At the r²SCAN+rVV10 level, alpha-V2O5 (space group Pmmn) (at 300 K) shows a κL,a of 11 W m-1 K-1, a κL along b of 6.5 W m-1 K-1 and a lattice part of the thermal conductivity along c of 3.9 W m-1 K-1. In the lab, V2O5 (Pmmn) shows a thermal conductivity of 4.4 W/(m K) (298 K).

At the r2SCAN meta-GGA level, In4Rh5V (space group #123) shows a net magnetization of 0.00 μB/atom.

At the HSE06 hybrid DFT level, Sr_Ag in AgAsO6Te (space group #163) (remark: further charges may be stable) shows a (1+/0) charge transition level above the VBM of 2.05 eV and a (1+/0) charge transition level below the CBM of 0.06 eV.

At the r²SCAN+U level, Fe4O9Ti2 (space group #1) shows a calculated E_gap of 1.41 eV.

At the HSE06 hybrid DFT level, Al2CoCu2Nb (space group #51) (-1% [010] uniaxial strain) shows a density of states N(E) averaged over approximately EF ± 0.4 eV of 0.378 states/eV per atom, an E_strained − E_unstrained of 0.387 meV per atom and a uniaxial stress (+ tensile, − compressive) of -0.994 GPa.

According to r2SCAN meta-GGA, Cu8In3Y (space group #160) has an elastic constant C11 of 188 GPa, an elastic constant C12 of 85.7 GPa, an elastic constant C13 of 74.6 GPa, an elastic constant C33 of 198 GPa, an elastic constant C44 of 49.2 GPa and an elastic constant C14 of -6.3 GPa.

At the r²SCAN with HSE06 band edges level, Cl on O's site in La3SbO3 (space group C2/m) (site 4i at 0.06 0 0.2) shows an unpaired electron number in the q = +1 state of 0.00, an unpaired electron number in the q = 0 state of 1 and an unpaired electron number in the q = -1 state of 0.00.

At the HSE06 hybrid DFT level, LiAgPdBr6 (space group P-31c) shows a calculated E_gap of 1.20 eV.

According to r2SCAN meta-GGA, IrO6SrTe (space group #149) has a formation energy of -1.60 eV atom⁻¹.

At the r²SCAN+U level, O13Ti10 (space group #12) shows a net magnetization of 0.00 μB/atom.

At the r²SCAN+rVV10 level, Cs4Te8UY3 (space group #166) shows a magnetisation μ0M of 0.055 T.

According to DFT-LDA, ordered In0.25Al0.75As (space group #25) has an atomic volume of 23.5 Å3/atom.

According to r²SCAN+rVV10 with HSE06 band edges, Mg vacancy in α-Mg3Bi2 (space group P-3m1) (site 1a at 0 0 0, in the growth that favours it most) has a formation energy (charge 0, Fermi level at VBM) of 0.67 eV, a formation energy (charge -1, Fermi level at VBM) of 0.67 eV and a formation energy (charge -2, Fermi level at VBM) of 0.68 eV.

According to r2SCAN meta-GGA, BaF6Te (space group #43) (remark: signs depend on the cell's orientation) has a second-order non-linear optical coefficient d33 of -0.30 pm/V, a second-order non-linear optical coefficient d32 of -0.26 pm/V and a second-order non-linear optical coefficient d31 of 0.05 pm/V.

According to r2SCAN meta-GGA, Cu2HgS3SiTe (space group #8) has a specific heat capacity at constant volume cV (T = 298 K) of 0.313 J g⁻¹ K⁻¹.

According to r2SCAN meta-GGA, O2Si (space group #217) (remark: without LO-TO splitting) has a top zone-centre optical mode of 1209 1/cm. In the lab, O2Si (P42/mnm) shows a highest zone-centre phonon of 966.2 cm⁻¹ (Raman).